Simulation summary

crystal, space group, method, formation energy [eV per atom], experimental value
CaMn2O4, #70, r2SCAN, -2.4, -
ZrIr4Be, #129, r2SCAN, -0.7, -
Ru2HfGa, #225, r2SCAN, -0.6, -
YScInN3, #156, PBEsol, -1.2, -
CeTi2Te6, #148, r2SCAN, -0.9, -
stumpflite (PtSb), -, PBE, -0.4, "formation enthalpy -105 kJ/mol (298.15 K, direct synthesis calorimetry)"
Ca3Al, #225, PBE, 0.0, -
CsCd4As3, #123, r2SCAN, -0.4, -
Heusler MgNi2Sn, -, LDA, -0.3, -
Sr3Ca2SnS6, #1, r2SCAN, -2.1, -
Sc2Ti3C5, R-3m, r2SCAN, -0.7, -
YSc2Fe6, #141, r2SCAN, -0.1, -
Ta4BeSi, #125, PBE, -0.5, -
Li5Zr2, #166, PBEsol, 0.4, -
KTlI2, #166, HSE06, -1.2, -
UCuAs2, P4/nmm, r2SCAN, -0.7, -